## intermetallic Mn₆NiBi₂ (P6̄2m, #189), -2% equibiaxial strain in (101̄0)
MACE-MPA-0 (machine-learned potential) results
average volume per atom: 16.9 Å^3/atom

## intermetallic Zr₄Mn₅Ni₃ (Amm2, #38)
DFT (r2SCAN) results
enthalpy of formation: -0.24 eV per atom

## intermetallic Ti₃Mn₂Pd (P4/mmm, #123), lattice parameters set to Hf₃Mn₂Pd values
DFT (r2SCAN) results
average nearest-neighbor distance: 2.702 angstrom
first-shell ⟨d⟩ at the Ti site: 2.915 angstrom

## cerium monotelluride (CeTe) (Pm3̄m, #221)
r2SCAN+rVV10 results
average volume per atom: 29.5 Å^3/atom
experiment: CeTe (Fm-3m): volume = 31.95 Å³/atom (diffraction)